Computed values

r²SCAN run on monoclinic Sn4Ti3Zr2 [P2_1/c, #14] finished: electrons per atom (filled shells, Sn 5p) = 3.0, band centre from the Fermi level (filled shells, Sn 5p) = -2.86 eV
r2SCAN+rVV10 run on NaPuI4 [C2/m] finished: mean Bader charge (Na) = 0.86 e, mean Bader charge (Pu) = 1.76 e, mean Bader charge (I) = -0.66 e
r2SCAN+D3(BJ)-ATM run on monoclinic SrGeSb2O8 [C2/m, #12] (remark: doubtful) finished: hole mass (harmonic mean over directions) = 2.312 m_e
r2SCAN+rVV10 and r2SCAN run on monoclinic Cs2Hg3I8·H2O [Cm, #8] finished: largest clamped film e31f = 0.17 C/m², largest harvesting figure = 0.32 GPa
r²SCAN run on tetragonal Ga5Mn2 [P4/mbm, #127], under biaxial strain of +1.2% in the (110) plane finished: density of states within about 0.4 eV of the Fermi level = 0.397 states/eV per atom, spin polarisation near the Fermi level = 4.07 %, largest spin moment on one atom = 3.055 μB [measured: unstrained Ga5Mn2 (P4/mbm): ordered moment 1.777 μB (for Mn, neutron diffraction)]
HSE06 with spin–orbit coupling run on rhombohedral Sb2TeSe2 [R-3m, #166], valence-band holes finished: Seebeck coefficient at 900 K (doping 1e+19 per cm³) = 392 μV/K, Seebeck coefficient at 900 K (doping 1e+20 per cm³) = 287 μV/K, Seebeck coefficient at 900 K (doping 1e+21 per cm³) = 117 μV/K
r²SCAN run on orthorhombic strontium orthogermanate [Fddd, #70], +1.6% [100] uniaxial strain, lateral dimensions fixed (remark: doubtful) finished: hole mass (harmonic mean over directions) = 1.953 m_e
r2SCAN+rVV10 run on amorphous Si0.661N0.339:H (38 at.% H, mass density 2.170 g cm⁻³) (remark: a learned potential made the glass; this method failed its lab check; its conductivities tend to be low) finished: Allen-Feldman thermal conductivity (100 K) = 0.325 W/(m K), Allen-Feldman thermal conductivity (150 K) = 0.447 W/(m K), Allen-Feldman thermal conductivity (200 K) = 0.531 W/(m K), Allen-Feldman thermal conductivity (250 K) = 0.593 W/(m K), Allen-Feldman thermal conductivity (400 K) = 0.701 W/(m K), Allen-Feldman thermal conductivity (500 K) = 0.738 W/(m K)
r2SCAN+rVV10 run on rhombohedral In4ZnP4S [R3m, #160], (11-20) slab, outermost layer In4ZnP4S, subsurface In4ZnP4S, from the bulk band edges finished: surface electron affinity = 4.27 eV
r²SCAN run on hexagonal ordered Rb0.5Cs0.5ScTe2 [P-6m2, #187] finished: lowest optical phonon at the zone centre (negative if imaginary) = 31.36 cm⁻¹, mean electronic relative permittivity = 6.905, long-wavelength refractive index (mean over directions) = 2.628
r2SCAN+rVV10 run on monoclinic IrSr6N [C2/m, #12] finished: elastic constant (C11) = 51.1 GPa, elastic constant (C12) = 11.0 GPa, elastic constant (C13) = 21.6 GPa, elastic constant (C22) = 27.7 GPa, elastic constant (C23) = 6.7 GPa, elastic constant (C33) = 45.1 GPa
r2SCAN+U+rVV10 run on BaFe2Cl8 [C2/c] finished: field gradient Vzz (Ba) = 3.98 ×10²¹ V/m², field gradient's asymmetry (Ba) = 0.59, quadrupole coupling size (Ba) = 22.7 MHz, highest NQR line (Ba) = 12.0 MHz, field gradient Vzz (Fe) = 1.42 ×10²¹ V/m², field gradient's asymmetry (Fe) = 0.59